DFT results

compound  space group  method  remark  result  experiment
Tl₂HgSiS₄  I4̄2m  HSE06  -  calculated min. direct gap 1.83 eV; calculated band gap with SOC 1.56 eV; ρ 6.27 g/cm^3; formation energy ΔEcp relative to the most competing phases 41 meV per atom  -
BaSi2B2O8  P321  HSE06  -  calculated min. direct gap 7.24 eV  -
TlAgCu₂S₂  C2/m  HSE06  -  calculated min. direct gap 1.12 eV  -
RaBiO₂Br  Cmcm  HSE06  -  calculated min. direct gap 4.12 eV  -
Li₂NiCrO₄  Cmmm  r²SCAN+U  -  calculated min. direct gap 0.77 eV  -
OsSiSe  P2₁/c  HSE06  -  calculated min. direct gap 1.70 eV  -
Rb₂NaYI₆  Fm3̄m  HSE06  -  calculated min. direct gap 4.13 eV  -
K₃Na₃Lu₈O₁₅  P3m1  r²SCANh  -  calculated min. direct gap 3.76 eV; ρ 7.43 g/cm^3; formation energy ΔEcp relative to the most competing phases 53 meV per atom  -
BaCu2HfSe4  C2/m  r²SCAN+rVV10  -  calculated min. direct gap 0.34 eV  -
LiScS₂  I4₁/amd  GGA-PBE  -  calculated min. direct gap 1.30 eV  -
K₃NaS₂  P2₁/m  HSEsol  -  calculated min. direct gap 3.46 eV; ρ 2.10 g/cm^3; formation energy ΔEcp relative to the most competing phases 14 meV per atom  -
CsRb(N₃)₂  R3̄m  r²SCAN  -  calculated min. direct gap 4.92 eV  -
Fe₂O₃  C2/m  r²SCANh  -  calculated min. direct gap 2.69 eV; ρ 4.86 g/cm^3  Fe2O3 (corundum, R-3c): smallest direct gap 2.58 eV (photoelectrochemical spectral response); Fe2O3 (maghemite): density 5 g/cm³ (approximate, natural mineral)
CsTlF₄  P4/mmm  HSE06  -  calculated min. direct gap 5.46 eV  -
RbAlC  C2/m  HSE06  -  calculated min. direct gap 1.87 eV  -
NaAlSe₂  I4/mcm  HSE06+D3  -  calculated min. direct gap 3.89 eV; ρ 4.06 g/cm^3; formation energy ΔEcp relative to the most competing phases 6 meV per atom  -
Ni2ZrTe2  I-42d  r²SCAN  -  calculated min. direct gap 0.44 eV  -
BaNiC2  Amm2  HSE06  -  calculated min. direct gap 0.93 eV  -
Ga₃AsP₂  Imm2  HSE06  -  calculated min. direct gap 2.26 eV  -
Ho3InO6  R3  HSE06  4f levels left out  calculated min. direct gap 5.20 eV  -
TaI₃Br₂  Pmmn  HSE06  -  calculated min. direct gap 2.86 eV  -
PbBiO₂Br  Cmcm  HSE06  -  calculated min. direct gap 3.15 eV  PbBiO2Br (alloy, I4/mmm): band gap 2.47 eV (optical absorption edge)
AgC₄N₃  R3̄c  HSE06  -  calculated min. direct gap 3.95 eV  -
MgCuAs  Pnma  HSE06  -  calculated min. direct gap 0.59 eV; ρ 5.49 g/cm^3; formation energy ΔEcp relative to the most competing phases -57 meV per atom  -
ZnIn₂Se₂S₂  C2  HSE06  -  calculated min. direct gap 2.01 eV  -
Pb₂WO₅  C2/m  HSE06  -  calculated min. direct gap 4.29 eV  Pb2WO5 (C2/c): band gap 3.4 eV (powder, UV/Vis reflectance edge)
In₂TeSe₂  I4₁md  HSE06  -  calculated min. direct gap 2.20 eV  -
K₄Ca₂As₂Te  I4/mmm  HSE06  -  calculated min. direct gap 2.27 eV  -
NaBe₂(BO₃)F₂  C2  HSE06  -  calculated min. direct gap 7.92 eV  -
Tl₄Pb₃Se₃S₂  R3̄m  HSE06  -  calculated min. direct gap 0.66 eV  -
Li2CuN  P6/mmm  HSE06  -  calculated min. direct gap 1.08 eV  -
SrHgGeSe₄  Ama2  r²SCAN+rVV10  -  calculated min. direct gap 1.43 eV  band gap 2.42 eV (powder)